With r²SCAN, we obtain for SC16 ClCu a highest phonon frequency of 260 cm-1, a mean phonon frequency of 144 cm-1, a Debye temperature of the mean phonon frequency of 276 K, a widest phonon gap of 29 cm-1, a zero point energy of 26.8 meV/atom and an isochoric specific heat at 298 K of 0.480 J/(g K). Experiment gives ClCu (F-43m) a Debye temperature of 180.4 K (from elastic constants).